When Ba$_2$Cu$_3$O$_5$ [Cmmm] is calculated with r2SCAN, the G is 50.1 GPa, the modulus of elasticity is 130 GPa, the Poisson's ratio (μ) is 0.29, the theoretical density is 6.06 g/cm3, the incompressibility K is 98.3 GPa and the elastic anisotropy index Aᵁ is 1.4.

When Mg$_{14}$CoAlO$_{16}$ [P4/mmm] is calculated with r2SCAN+U, the energy above hull (E$_{hull}$) is 75 meV per atom and the theoretical density is 3.82 g/cm3.

We ran HSE06 on Cu$_2$HgSiTe$_2$Se$_2$ [C2] and found that its calculated electronic band gap is 0.84 eV.

We ran PET-OMat-S+D3(BJ) (machine-learned potential) on B$_3$N$_2$As [I$\bar{4}$m2] (at 7.5 GPa) and found that its average lattice thermal conductivity at 300 K is 113.2 W/(m·K), its lattice contribution to the thermal conductivity normal to the c axis at 300 K is 138.6 W/(m·K) and its κ$_l$,avg (300 K, no isotope scattering) is 119.3 W/(m·K).

We ran r2SCAN on CuZn$_2$AlSe$_4$ [I$\bar{4}$2m] and found that its calculated lowest direct bandgap is 1.47 eV.

We ran r2SCAN+U on Sr$_4$MnTi$_3$O$_{12}$ [Im$\bar{3}$m] and found that its conduction-band density-of-states effective mass is 3.3 m0, its 300 K effective density of conduction-band states N$_C$ is 1.5e+20 cm^-3, its energy difference from the first conduction band to the next with the same spin is 0.19 eV, its hole effective mass m$_h$* is 1.9 m0, its hole density-of-states effective mass is 5.2 m0 and its effective density of states in the valence band at 300 K is 2.9e+20 cm^-3.

We ran rVV10 on SnWSSe3 [P3m1] (remark: without LO-TO splitting) and found that its highest Γ-point phonon frequency is 327 1/cm.

When holes in Pb$_2$ZrTiO$_6$ [I4mm] is calculated with r2SCAN+SOC, the Seebeck coefficient (1e+18 cm⁻³ doping, 600 K) is 586 μV/K, the Seebeck coefficient (1e+19 cm⁻³ doping, 600 K) is 388 μV/K, the Seebeck coefficient (1e+20 cm⁻³ doping, 600 K) is 200 μV/K and the Seebeck coefficient (1e+21 cm⁻³ doping, 600 K) is 71 μV/K.

We ran PBEsol+D3 on Al$_4$Pb [P$\bar{3}$m1] and found that its average DOS within approximately ±0.2 eV of the Fermi level is 0.436 states/eV per atom.

When WNb$_2$C$_3$ [Cm] is calculated with r2SCAN+SOC, the ΔH$_f$ is -0.22 eV/atom.

We ran r2SCAN shifted to the HSE06 gap on KTlBaF$_6$ [P$\bar{3}$1c] and found that its direct absorption edge (α = 1 μm⁻¹) is 6.16 eV, its calculated onset energy in excess of the band gap E$_g$ is 0.40 eV, its direct absorption edge (α = 10 μm⁻¹) is 6.66 eV, its α$_{dir}$(589 nm) is 0.00 per μm and its ideal PCE at 0.5 μm absorber thickness (direct transitions only) is 0.0 %.

We ran r2SCAN+rVV10 on Rb$_2$HfS$_4$ [Pbca] and found that its average electron effective mass is 3.00 m0.

We ran r2SCAN on Mg8Zn2Ga [C2/m] and found that its energy width ΔE of the hyperbolic window is 0.00 eV and its average imaginary part of the interband relative permittivity (800–2500 nm) is 62.

When CeCrB4 [Pbam] is calculated with r2SCAN+DMFT at 600 K with a fixed double counting and no 4f levels on trivalent Ce, paramagnetic, the energy gap from paramagnetic DMFT is 0.0 eV, the instantaneous on-site magnetic moment m$_{inst}$ (DMFT) is 1.98 Bohr magnetons and the long-time local moment from DMFT is 0.40 Bohr magnetons. Experimentally, it has a band gap of 0 eV (metallic, no gap).

We ran r2SCAN on RbPbIO$_6$ [P6$_3$22] and found that its G is 20.1 GPa, its modulus of elasticity is 52.7 GPa, its Poisson's ratio (μ) is 0.31, its theoretical density is 5.29 g/cm3, its incompressibility K is 34.7 GPa and its elastic anisotropy index Aᵁ is 1.9.

We ran r2SCAN on nitrogen incorporated on the oxygen sublattice neighboring nitrogen incorporated on the oxygen sublattice in alpha-quartz SiO$_2$ (remark: the host may rearrange around N_O–N_O(+3); N_O–N_O(+3) may not be converged; the host may rearrange around N_O–N_O(+2)) and found that its (3+/2+) CTL above the VBM is -0.17 eV.

We ran r2SCAN on Ba$_2$Pt$_2$In$_3$ [C2/m] and found that its ΔH$_f$ is -0.75 eV/atom.

When Fe3CoPt4 [Pmma] is calculated with r2SCAN+SOC, the magnetocrystalline anisotropy energy per unit volume is 0.85 MJ/m³, the magnetocrystalline anisotropy (MCA) is 0.15 meV per magnetic atom, the μ₀H_a is 1.5 T, the magnetic hardness parameter κ is 0.75, the theoretical limit of the magnetic energy product (BH)_max is 381 kJ/m³ and the magnetic polarization J (spin only) is 1.38 T.

When Ba$_2$Pt$_3$AuSi$_4$ [P$\bar{4}$m2] is calculated with r2SCAN, the absorption cross section per unit volume of a small sphere in water from 400 to 700 nm is 28 μm²/μm³ and the absorption cross section per unit volume of a small sphere in water from 700 to 1350 nm is 5.8 μm²/μm³.

We ran rVV10 on NbTeS$_4$ [C2/m] and found that its average DOS within approximately ±0.4 eV of the Fermi level is 0.527 states/eV per atom and its max. Γ phonon freq. (computed cell) is 300.1 1/cm.

When Rb$_2$HgO$_2$ [I4/mmm] is calculated with r2SCAN, the hole Fröhlich coupling constant is 7.46 and the ⟨ħω_LO⟩ is 27 meV.

We ran r2SCAN+rVV10 on C$_{40}$H$_{20}$F$_8$N$_4$O$_8$ [P$\bar{1}$] and found that its average C Bader charge is 0.41 e, its average H Bader charge is 0.21 e, its average O Bader charge is -1.24 e, its average N Bader charge is -1.33 e and its average F Bader charge is -0.68 e.

We ran r2SCAN+U on TiV3Sb2(PO4)6 [P1] and found that its C44 is 45.3 GPa, its C55 is 44.5 GPa, its C66 is 54.5 GPa, its C14 is -0.3 GPa, its C15 is -4.6 GPa and its C16 is 2.0 GPa.

We ran r2SCAN on Hg$_2$CdO$_2$(SeO$_4$) [P$\bar{1}$] and found that its C24 is -2.5 GPa, its C25 is 0.9 GPa, its C26 is -0.4 GPa, its C34 is -2.9 GPa, its C35 is 1.6 GPa and its C36 is 5.3 GPa.